Formula, Space group, Case, Functional, Remark, Calculated smallest direct gap [eV], observed
In2Al5As7, "I-4m2, No. 119", -, r2SCAN+D4, -, 1.593, -
LiAgF2, "R-3m, No. 166", -, HSEsol, -, 4.964, -
Ba3Pb2Nb4O15, "P3m1, No. 156", -, DD-PBE0, -, 4.332, -
Hg6ZnS2Se5, "R3m, No. 160", constrained to the Cd6ZnS2Se5 lattice, PBE0, -, 0.677, -
RbNa4AuP2, "R-3m, No. 166", -, HSE, -, 1.387, -
AlSeH, "P1, No. 1", -, evGW0@r2SCAN, -, 4.377, -
SrHfO3, "Cmcm, No. 63", -, r²SCAN, -, 4.577, "SrHfO3 (Pnma): band gap = 6.1 eV (film, spectroscopic ellipsometry)"
B5N4P, "I-4, No. 82", uniaxial strain ε = +1.6% along [001], LAK, -, 4.380, -
ordered Ge1.5Si1.5N4, "R3, No. 146", uniaxial strain ε = +1.5% along [0001], GW (G0W0@r2SCAN), -, 5.138, -
CO2-I, -, -, HSE, -, 8.697, -
Au2CdSiS4, "Pmn2_1, No. 31", constrained to the Au2ZnSiS4 lattice, HSE, -, 2.646, -
CaZrGeO5, C2/c, +0.8% biaxial strain in the (001) plane, optB86b-vdW, -, 3.876, -
AuS2Cl, C2221, -, rev-vdW-DF2, -, 1.008, -
C6H8N10O10, "P-1, No. 2", ε_biax = +1% in the (001) plane, r2SCAN+D4, -, 2.755, -
ordered Ta1.5Nb0.5O5, "Cm, No. 8", -, HSE, -, 3.309, -
cubic GeTe, Fm-3m, at 4 GPa, HSE, doubtful: the result may have an error that comes from the set-up or the analysis, 0.290, -